rhombohedral barium zirconium chloride BaZrCl₆ in R-3 was studied in HSE06, where its computed minimum direct band gap equals 5.02 eV.
Within HSE06, zinc-blende gallium antimonide in F-43m is found to have a computed minimum direct band gap of 0.74 eV, a mass density of 5.49 g cm⁻³ and an E_hull (compound itself excluded from the hull) of -251 meV/atom. When it is measured, the band gap is 0.68 eV (zinc-blende, direct) and the density is 5.6137 g/cm³ (single crystal, 298 K).
Within r2SCAN+rVV10, NaCaTaSeS3 in Pnma is found to have a computed minimum direct band gap of 2.71 eV.
Within HSEsol, hexagonal cesium niobium selenide CsNbSe₃ in P6₃mc is found to have a computed minimum direct band gap of 0.62 eV and a mass density of 5.12 g cm⁻³.
Within HSEsol, cubic lead(II) bromide (PbBr₂) in Fm-3m is found to have a computed minimum direct band gap of 3.82 eV and a mass density of 6.34 g cm⁻³. Experimentally, PbBr2 (Pnma) has a band gap of 4.1 eV (8 K, two-photon excitation spectroscopy) and a density of 6.66 g/cm³.
Within HSE06, hexagonal calcium copper phosphide CaCuP in P6₃/mmc is found to have a computed minimum direct band gap of 1.37 eV.
rhombohedral lithium bismuthate (LiBiO₃) in R3c was studied in r2SCAN, where its computed minimum direct band gap equals 1.25 eV. In experiments on LiBiO3 (Pccn), the band gap is 1.63 eV.
orthorhombic barium manganese arsenide Ba₂Mn₃As₄ in Cmmm was studied in HSE06, where its computed minimum direct band gap equals 0.37 eV.
triclinic AsCl₂F₇ in P1 was studied in r2SCAN+D4, where its computed minimum direct band gap equals 2.98 eV.
Within HSE06, orthorhombic rubidium lithium chloride RbLiCl₂ in Cmcm is found to have a computed minimum direct band gap of 6.56 eV.
orthorhombic iron diarsenide (FeAs₂) in Pnnm was studied in HSE06, where its computed minimum direct band gap equals 1.75 eV.
orthorhombic potassium palladium sulfide K₂Pd₃S₄ in Fddd was studied in HSE06, where its computed minimum direct band gap equals 2.31 eV.